DFT results

tetragonal MgTa₂O₆ in #136 by PBE+D3 → volume per atom 11.5 Å³/atom; vs measured: volume 11.38 Å³/atom (diffraction)
Ta3NbO10 in Cm, +0.8% biaxial strain in the (001) plane by DFT-PBEsol → volume per atom 14.0 Å³/atom
monoclinic K₂LiHoCl₆ in #14 by r2SCAN+rVV10 → volume per atom 25.5 Å³/atom
monoclinic MgAgGa₂ in #15 by DFT-r2SCAN → volume per atom 18.8 Å³/atom
ZrCr6P4 in P-6m2 by SevenNet-l3i5 (machine-learned potential) → volume per atom 12.6 Å³/atom
gamma′-Ni₃Al by MS2 → volume per atom 10.9 Å³/atom
Ni3Te4 in C2/m by DFT-PBEsol → volume per atom 19.6 Å³/atom
orthorhombic Y₃SiN in #63 by PET-OMat-S (machine-learned potential) → volume per atom 21.0 Å³/atom
tetragonal ScZr₂Al in #119 by DFT-r2SCAN → volume per atom 21.1 Å³/atom
trigonal CrTiSi₃C₅ in #156, +1% biaxial strain parallel to (0001) by CHGNet 0.3.0 (machine-learned potential) → volume per atom 11.0 Å³/atom
tetragonal MgZn₄Al₂ in #139 by DFT-r2SCAN → volume per atom 16.0 Å³/atom
Y3Au4Ga2 in C2/m by DFT-r2SCAN → volume per atom 20.9 Å³/atom
Cu4AgAl5 in P4/mmm, -1.2% uniaxial strain along [110] by DFT-HSE06 → volume per atom 14.1 Å³/atom
cubic Mg₂AuGa in #225 by DFT-r2SCAN → volume per atom 17.9 Å³/atom
monoclinic Nb₂O₅ in #12 by DFT-r2SCAN (remark: doubtful: a label or description may not fit the structure that was computed) → volume per atom 17.2 Å³/atom; vs measured: volume 14.64 Å³/atom (diffraction)
triclinic Sr₈Ta₁₅PO₄₈ in #1 by HSEsol → volume per atom 12.6 Å³/atom